{"formula": "Mg2Mo3O8", "sg": "P63mc", "case": "W_{Mo}, 1 in 6", "xc": "DFT-PBEsol", "remark": "doubtful: this method may have relaxed the cell to another structure than the given one", "cell length a [Å]": 5.756, "unit-cell parameter c [Å]": 10.34, "average distance from the dopant site to its 6 nearest neighbors [Å]": 2.017, "per-atom volume change ΔV/V0 [%]": 0.270}
{"formula": "In5P2AsSb2", "sg": "I-4m2", "xc": "DFT-r2SCAN", "cell length a [Å]": 4.394, "unit-cell parameter c [Å]": 30.93, "volumetric mass density [g/cm3]": 5.308, "average nearest-neighbor distance ⟨dNN⟩ [Å]": 2.666}
{"formula": "AgZnIn", "sg": "P3m1", "xc": "DFT-r2SCAN", "cell length a [Å]": 3.151, "unit-cell parameter c [Å]": 6.653}
{"formula": "DyVO4 (dysprosium vanadate)", "sg": "I41/amd", "xc": "rVV10", "cell length a [Å]": 7.190, "unit-cell parameter c [Å]": 6.353, "observed": "a = 7.09, c = 6.27 Å (ZrSiO4 type)"}
{"formula": "Sn7Ge3PbSi", "sg": "P3m1", "case": "at 3 GPa", "xc": "DFT-r2SCAN", "cell length a [Å]": 4.369, "unit-cell parameter c [Å]": 21.44, "volumetric mass density [g/cm3]": 6.016, "average nearest-neighbor distance ⟨dNN⟩ [Å]": 2.633, "shortest Sn–neighbor distance in the first coordination shell [Å]": 2.609, "maximum first-shell bond length around tin [Å]": 2.794}
{"formula": "Sr2Ta2O7", "sg": "C2/m", "case": "N substituting for O (3-fold site), 1 in 21", "xc": "DFT-HSE06", "cell length a [Å]": 6.771, "lattice parameter b [Å]": 10.39, "unit-cell parameter c [Å]": 5.723, "mean dopant–nearest-neighbour distance [Å]": 1.928, "per-atom volume change ΔV/V0 [%]": 0.535}
{"formula": "CrPt6Cu", "sg": "Fm-3m", "case": "at 4 GPa", "xc": "DFT-PBEsol", "cell length a [Å]": 7.656, "volumetric mass density [g/cm3]": 19.04, "average nearest-neighbor distance ⟨dNN⟩ [Å]": 2.707, "shortest Cr–neighbor distance in the first coordination shell [Å]": 2.707, "maximum first-shell bond length around chromium [Å]": 2.707, "(V − V0)/V0 [%]": -1.468}
{"formula": "HgIn2Se4 (mercury indium selenide)", "sg": "I-4", "xc": "revPBE", "cell length a [Å]": 6.121, "unit-cell parameter c [Å]": 11.958, "observed": "a = 5.764, c = 11.8 Å"}